compound & symmetry & system & functional & remark & result & expt. \\
\hline
Al0.57Zn0.19Na0.14Si0.1O1.315 glass & - & - & r²SCAN+rVV10 & a learned potential made the glass & Cahill–Pohl κ_min at 300 K 1.2 W m-1 K-1; Cahill–Pohl κ_min in the high-temperature limit 1.4 W m-1 K-1; longitudinal wave velocity 6.44 km/s; shear sound velocity 3.55 km/s & - \\
UCsF5 & Imma & - & r²SCAN+U & - & per-atom electron population of the occupied Cs(5p) states 6.0; occupied Cs 5p band center relative to the valence band maximum -7.71 eV; per-atom electron population of the occupied U(6d) states 1.1; occupied U 6d band center relative to the valence band maximum -5.61 eV; per-atom electron population of the occupied U(5f) states 2.7; occupied U 5f band center relative to the valence band maximum -1.19 eV & - \\
RhPd & I41/amd & - & HISS & - & lowest q = 0 optical phonon frequency ν_opt (minus sign if imaginary) 113.2 cm⁻¹ & - \\
HfZnCl6 & P-31c & - & r²SCAN+rVV10 & - & E above hull 0.0 meV per atom; cohesive energy Ec 3.92 eV per atom; crystal density 3.86 g/cm³; E_form (SOC) -1.888 eV per atom & - \\
Zn6SeO5 & P31m & - & r²SCAN & - & crystal density 5.778 g/cm³; avg. NN distance rNN 2.008 angstrom; lattice parameter a 5.815 angstrom; c 5.411 angstrom; average bond length from O to its 4 closest atoms 1.993 angstrom; average bond length from Se to its 4 closest atoms 2.407 angstrom & - \\
Ni3Ta2Si & R-3m & - & r²SCAN & - & magnetic moment 0.5 μB per atom & - \\
RbAgNbBr6 & P-31c & - & r²SCAN+rVV10 & - & niobium site moment 0.71 μB & - \\
AlGaN2 (000-1) contacted by Nb3Sn & - & - & r²SCAN & - & interface energy E_int 0.58 J/m² & - \\
Au6PdMg & Fmmm & - & r²SCAN & - & real part ε1 of the complex permittivity for 633 nm light -7.9; ε2 at 633 nm 8.6 & - \\
GaBNP & C2/m & nanosheet, 5L & r²SCAN+D3(BJ) & - & cleavage energy Ecl 0.5 J/m² & - \\
MgHgBeS3 & Imm2 & - & LDA & - & effective mass of electrons 0.19 m_0 & - \\
Sn4CrMg7N12 & Pmn21 & - & r²SCAN & - & crystal density 4.52 g/cm³; ΔE vs. competing phases 15 meV per atom; cohesive energy Ec 4.19 eV per atom & - \\
TiCrN & P4/nmm & - & r²SCAN & - & ρ × λ (worst axis) 398 ×10⁻¹⁶ Ω m² & - \\
Sb4SiTe7 & P-3m1 & - & HSE06 + SOC & - & undoped electrical conductivity over relaxation time at 600 K 0.76 ×10¹⁸ per Ω m s & - \\
VNCl4 & P-1 & - & r²SCAN+U+rVV10 shifted to the HSE06 gap & - & refractive index in the long-wavelength limit 2.16; high-frequency dielectric constant 4.65; index of refraction n for 589 nm light 2.30; birefringence in the long-wavelength limit 0.476; 589 nm birefringence 0.566; energy at which direct absorption first reaches 1 per micrometre 2.78 eV & - \\
chromium(II) oxide (CrO) & P42/mmc & - & r²SCAN+U & - & transport spin polarization for the optimal current direction 0.00 %; largest altermagnetic band splitting 0.00 eV; avg. altermagnetic splitting ΔE_avg 0.000 eV; altermagnetic (AM) stabilisation energy ΔE = min(E_non-AM) − min(EAM) -226.0 meV per magnetic atom & - \\
Na2VSO4F3 & P-1 & - & r²SCAN+U & - & E above hull 0.0 meV per atom; crystal density 3.03 g/cm³ & - \\
K3NaMgCl6 & R-3c & - & r²SCAN+rVV10 & - & effective mass of electrons 0.43 m_0 & - \\
Pr3NS3 & Pnma & (100) surface, outermost layer S, subsurface Pr, from the bulk band edges & HSE & 4f levels left out & surface ionization potential 5.2 eV & - \\
zirconium disulfide (ZrS2) & P63mc & S_i & r²SCAN+rVV10 with HSE06 band edges & - & ZPL position for hole capture by a center of charge +1 1.06 eV; relaxation energy E_rel (hole capture, initial charge +1) 0.84 eV; mean phonon energy of the q → q + 1 hole-capture transition with q = +1 21 meV; lower-bound Huang-Rhys factor for capture of a hole by the defect with charge +1 40.9; ΔEb (classical, nonradiative hole capture, q = +1) 0.01 eV & - \\
Cu3NiY2Ge4 & P-4m2 & - & r²SCAN & - & spectral width of the hyperbolic regime 0.00 eV; average interband contribution to Im(ε) in the 800–2500 nm range 30 & - \\
β-yttrium disilicate & - & - & r²SCAN & - & E above hull 0.0 meV per atom; cohesive energy Ec 6.91 eV per atom; crystal density 4.01 g/cm³ & density = 4.05 g/cm³ (keiviite, monoclinic, thortveitite group) \\
MgSn2PbTe4 & P2/m & - & BEEF-vdW & - & formation energy from the elements -0.4 eV per atom & - \\
orthorhombic calcium silicon nitride & - & - & optB88-vdW & - & lattice parameter a 5.131 angstrom; cell length b 10.213 angstrom; c 14.859 angstrom & a = 5.123, b = 10.207, c = 14.823 Å (150 K, X-ray diffraction, on the paper's own axes) \\
YB12 (100)/CoAsS (010) & - & - & r²SCAN+rVV10 & - & shortest interatomic distance across the interface 1.92 angstrom; interface dipole (ID) -1.26 eV & - \\
CuNiY2C & P4/mmm & - & HSE & - & volume 18 Å³ per atom & - \\
V2ZrO4 & Imma & - & HSE & - & lowest q = 0 optical phonon frequency ν_opt (minus sign if imaginary) 59.95 cm⁻¹ & - \\
Ti3CrCu2S8 & R-3m & - & r²SCAN & - & Cu 3d projected DOS at the Fermi level (states/eV per Cu atom) 0.077; Cr 3d projected DOS at the Fermi level (states/eV per Cr atom) 0.17; Ti 3d projected DOS at the Fermi level (states/eV per Ti atom) 1.14; S 3p projected DOS at the Fermi level (states/eV per S atom) 0.078 & - \\
Al16Ir7Zr6 & Fm-3m & - & r²SCAN & - & absolute value of the spin moment μS at the Zr site (SOC included) 0.16 μB & - \\
GaInZnTe4 & I-4 & - & r²SCAN+rVV10 and r²SCAN & signs depend on the cell's orientation & e14 0.11 C/m²; e15 0.04 C/m²; e31 0.01 C/m²; e36 0.09 C/m² & - \\
TiMnB4 & P6/mmm & - & r²SCAN & - & electric field gradient Vzz at Ti 2.41 ×10²¹ V/m²; (Vxx − Vyy)/Vzz at the Ti site 0.00; modulus of the titanium nuclear quadrupole coupling e²Qq/h 14.4 MHz; highest Ti NQR frequency 3.09 MHz; electric field gradient Vzz at Mn 2.14 ×10²¹ V/m²; (Vxx − Vyy)/Vzz at the Mn site 0.00 & - \\
rock-salt LiBr & Fm-3m & - & vdW-DF2 & - & lattice parameter a 5.601 angstrom & a = 5.42 Å (fcc, 0 K, extrapolated from room temperature to static limit, zero-point motion removed) \\